First-principles data

Formula	Space group	System	Theory	Remark	Result	observed
chalcopyrite MgSiP2	I-42d	at 300 K	r²SCAN	-	median mean free path of heat-carrying phonons 200 nm; median v_g (heat carriers) 4.0 km s⁻¹; median lifetime of heat-carrying phonons 38 ps	-
In4Te3	Pnnm, orthorhombic	(100) facet, In-terminated, with InTe3 beneath, from the bulk band edges	r²SCAN+rVV10	-	surface ionization potential 5.12 eV	-
Cu2O8Ti3	C2/m, monoclinic	-	r²SCAN	-	E_form -2.45 eV atom⁻¹	-
Pd9ZnBi2	P4/mmm	-	r²SCAN	-	σ_abs/V for a small spherical nanoparticle in water at λ = 400–700 nm 12 μm²/μm³; σ_abs/V for a small spherical nanoparticle in water at λ = 700–1350 nm 2.8 μm²/μm³	-
ordered CuIn0.5Ga0.5S2	I-4, tetragonal	+5.4% shear strain between [001] and [110]	r²SCAN	-	minimum optical phonon frequency ω_min at the Γ point (imaginary modes negative) 75.60 cm^-1	-
MgHgS2	P3m1	interstitial H, in the growth that favours it most	r²SCAN with HSE06 band edges	-	ΔH_f (E_F = E_VBM + E_g/2) 0.93 eV	-
Ag6SnTe4	Fmm2, orthorhombic	-	r²SCAN+rVV10	-	Sn-site V_zz 3.36 ×10²¹ V/m²	-
Br4HgRbTl	P2_1/m, monoclinic	-	r²SCAN+rVV10	-	mean energy of the filled mercury 5d states measured from the valence band edge -5.64 eV; Br 4p orbital occupancy per atom 5.5; mean energy of the filled bromine 4p states measured from the valence band edge -1.24 eV	-
Al3Ga2Mg2	C2/m, monoclinic	-	r²SCAN	-	width of the energy range where the principal components of Re ε differ in sign 0.00 eV; mean imaginary part of the interband dielectric function from 800 to 2500 nm 55	-
FeLaSc3	Pm-3m, cubic	-	r²SCAN	-	Fe 3d orbital occupancy per atom 7.1; E_F-referenced center of mass of the occupied Fe 3d partial DOS -1.62 eV	-
zinc blende GaP	F-43m, cubic	complex of zinc substituting for gallium and a phosphorus-site vacancy	HSE	v_P(-3) can rearrange into a lower defect; v_P can rearrange into a lower defect; a lower state of v_P(-3) may be missing	pairing energy for n-type limit, E_F = E_c (positive means attraction) -0.40 eV	-
CaLaPt2P2	P-3m1	-	r²SCAN	-	λ at the reflectance dip 440 nm; reflectance at the local minimum of the reflection spectrum 30 %	-
BaMg2O8P2	R-3, rhombohedral	-	r²SCAN shifted to the HSE06 gap	-	long-wavelength refractive index 1.65; high-frequency dielectric constant ε_∞ 2.71; 589 nm refractive index 1.66; optical anisotropy Δn in the long-wavelength limit 0.002; birefringence at a wavelength of 589 nm 0.002; V_d 81	-
Ga4Al2AsSb5	P3m1	-	r²SCAN	-	minimum optical phonon frequency ω_min at the Γ point (imaginary modes negative) 32.06 cm^-1	-
a-Ge0.22Sb0.22Te0.56	-	-	r²SCAN+rVV10	a learned potential made the glass	density 5.697 g/cm^3; E 24.479 GPa; mean coordination 2.784; average bond length d_avg 2.817 Å; formation energy relative to the pure elements 0.032 eV atom⁻¹	-
RuSi	Immm, orthorhombic	-	HSE	-	calculated energy band gap 0.00 eV	RuSi (P213): band gap 0.31 eV (activated resistivity)
Ag2S2Sr	I4_1/amd, tetragonal	+1% uniaxial strain along [110]	HSE	-	minimum optical phonon frequency ω_min at the Γ point (imaginary modes negative) 21.05 cm^-1	-
CsSe3Si	P-1, triclinic	-	PET-MAD-S 1.6+D3(BJ) (machine-learned potential)	without LO-TO splitting	maximum zone-center phonon frequency (no LO-TO splitting) 482 cm^-1	-
CsNiP3O9	R3	-	HSE	-	calculated min. direct gap 6.23 eV	-
F9Hg2MgTl3	P-3m1, trigonal	-	r²SCAN	-	F 2p orbital occupancy per atom 5.7; mean energy of the filled fluorine 2p states measured from the valence band edge -2.39 eV	-
monolayer α-In2Se3 (octahedral In down) on Cu(100)	-	-	r²SCAN+rVV10	the sheet didn't stay whole	W_ad (unrelaxed) 1.623 J m-2; interface distance d 2.071 Å; WF of the contact 4.658 eV; ΔE_vac on adding the sheet -0.719 eV	-
K3Na2NpO6	C2/m, monoclinic	-	r²SCAN	-	distance to the convex hull 8 meV atom⁻¹; E_coh per atom 4.41 eV atom⁻¹; density 4.44 g/cm^3; formation energy with SOC -2.269 eV atom⁻¹	-
As2BeCdRb2	P-4m2, tetragonal	-	GGA-PBEsol	-	minimum optical phonon frequency ω_min at the Γ point (imaginary modes negative) -62.94 cm^-1	-
Ag3Co5	P3m1, trigonal	spins ferromagnetic	GGA-PBEsol	-	net magnetization 1.05 Bohr magnetons per atom	-
Ag3La3Y2	Immm, orthorhombic	-	r²SCAN	-	E_form -0.18 eV atom⁻¹	-
InLa2Ni2	Pbam, orthorhombic	dilute-limit Cu incorporation	r²SCAN	it replaces Ni	E_sol at the solubility limit -0.04 eV; volume change of the host lattice 3.7 Å³ per solute atom	-
Zn2SeS	P-4m2	-	r²SCAN	-	direction-averaged coefficient of linear thermal expansion (CLTE) at 300 K 7.7 10⁻⁶/K; average linear thermal expansion coefficient between 300 and 1000 K 8.3 10⁻⁶/K; fully quasi-harmonic thermal expansion coefficient at 300 K 7.9 10⁻⁶/K; Grüneisen parameter γ at 300 K 0.89; isochoric temperature derivative of pressure at 300 K 1.6 MPa/K; zero-point lattice expansion ΔV/V 0.47 % of volume	-
Fe2O7P2	P2_1/c, monoclinic	-	r²SCAN+U	-	mean net atomic charge of Fe from Bader analysis 1.55 e; mean net atomic charge of P from Bader analysis 3.90 e; mean net atomic charge of O from Bader analysis -1.56 e	-
T2-MgAl2C2	P-3m1	-	r²SCAN	-	calculated lowest direct band-gap energy E_dir 3.415 eV	-
ordered CdS0.75Se0.25	Cm, monoclinic	-	HSE	-	average volume per atom 26.3 A^3/atom	-
ClOU	R-3m, rhombohedral	-	r²SCAN+rVV10	-	E_form -2.91 eV atom⁻¹	ClOU (P4/nmm): formation enthalpy -833.9 kJ/mol (298.15 K, solution calorimetry)
As2TeSe2	R3m	-	r²SCAN + spin-orbit coupling	The undoped crystal's own electrons and holes change the coefficient by 10 μV/K or more up to 10¹⁸ per cm³ at 600 K and up to 10¹⁹ at 900 K, and the second set's often at heavier doping and lower temperature too. Those values, of which some even have their sign reversed, hang on the gap, and on giving electrons and holes the same relaxation time. r2SCAN usually makes a gap too narrow. HSE06 gives these bands a gap of 0.69 eV	intrinsic Seebeck coefficient at 300 K -120 μV K⁻¹; intrinsic Seebeck coefficient at 600 K -91 μV K⁻¹; intrinsic Seebeck coefficient at 900 K -77 μV K⁻¹	-